Laboratory data

Measurements on FeTe (tetragonal PbO-type, P4/nmm, Z = 2, 300 K, powder XRD) yield a unit cell volume of 92 Å³.
By experiment, one obtains for Gd2Co17 (Th2Zn17 type, R-3m, hexagonal axes, Z = 3, single crystal) a unit cell volume of 739 Å³.
Measurements on RbPH2O2 (Pnma, Z = 4, 298 K, diffraction) yield a unit cell volume of 385 Å³.
By experiment, one obtains for Eu3S4 (Th3P4 type, I-43d, 28 atoms per cell) a unit cell volume of 620 Å³.